Values from experiment

compound	conventional cell volume (experimental) [Å³]
KLiYF5 (P21/c, 32 atoms per cell, diffraction)	438